Sb2Se2Te (R3m), -2% uniaxial deformation along [0001] by optB86b-vdW -> cell volume per atom 28.5 A^3/atom; vs experiment: unstrained Sb2Se2Te (R3m): volume = 28.79 Å³/atom (diffraction)
GaPt2CaSr (Imm2), biaxially strained by -1.5% in the (010) plane by SevenNet-0 (machine-learned potential) -> cell volume per atom 22.6 A^3/atom
In4NAs3 (Cm) by r2SCAN meta-GGA -> cell volume per atom 24.7 A^3/atom
Ga5N3PAs (Imm2) by PET-MAD-S 1.6 (machine-learned potential) -> cell volume per atom 14.8 A^3/atom
RuNbAs (F-43m) by r2SCAN meta-GGA -> cell volume per atom 17.4 A^3/atom
TaLa4N5 (I4/m) by r2SCAN meta-GGA -> cell volume per atom 16.4 A^3/atom
Pd3Y2Ca2 (R-3m) by r2SCAN meta-GGA -> cell volume per atom 24.4 A^3/atom
Na2GeO3 (Cmc2_1) by r2SCAN meta-GGA -> cell volume per atom 13.7 A^3/atom; vs experiment: volume = 13.83 Å³/atom (diffraction)
La4AsPTe2 (Pmm2), biaxially strained by -1% in the (001) plane by HSE06 hybrid DFT -> cell volume per atom 30.7 A^3/atom
TiLi5P3 (C2/c) by r2SCAN meta-GGA -> cell volume per atom 16.6 A^3/atom
Co5Nb (F-43m), external pressure of 6 GPa by r2SCAN meta-GGA -> cell volume per atom 11.7 A^3/atom
(NH4)2Be2NiF8·6H2O (P2_1/c) by r²SCAN+U+rVV10 -> cell volume per atom 8.2 A^3/atom
Co4Nb3Ge2Si2 (Immm) by HISS -> cell volume per atom 12.9 A^3/atom
MoZrHfS6 (P-31c) by r²SCAN+D3(BJ) (remark: doubtful: the cells may be in different spin or electronic states, so their differences needn't come from the stated change) -> cell volume per atom 21.0 A^3/atom
Zn2Mg2S3Te (Amm2) by HSE06 hybrid DFT -> cell volume per atom 23.6 A^3/atom
WVN3 (P-6m2) by r2SCAN meta-GGA -> cell volume per atom 10.4 A^3/atom
B2Al3N4P (I-4m2) by DFT (PBEsol) -> cell volume per atom 9.8 A^3/atom
GaSr4As4 (P4_2/nmc) by r²SCAN+rVV10 -> cell volume per atom 28.9 A^3/atom
LiPd3Pt2 (P4/mmm) by HSE06 hybrid DFT -> cell volume per atom 14.4 A^3/atom
PdCs2F6 (P-3m1), external pressure of 20 GPa by r²SCAN+D3(BJ)-ATM -> cell volume per atom 13.5 A^3/atom; vs experiment: PdCs2F6 (Fm-3m) at ambient pressure: volume = 20.25 Å³/atom (diffraction)
niggliite (SnPt) by HISS -> cell volume per atom 19.9 A^3/atom; vs experiment: volume = 19.78 Å³/atom (diffraction)
Mg3Ce (Fm-3m) by r2SCAN meta-GGA -> cell volume per atom 25.6 A^3/atom; vs experiment: volume = 25.78 Å³/atom (diffraction)
InNaRb2Br4 (P2/m) by DFT (PBEsol) -> cell volume per atom 35.2 A^3/atom
CeSe2S (P21/m) by r²SCAN+rVV10 -> cell volume per atom 26.1 A^3/atom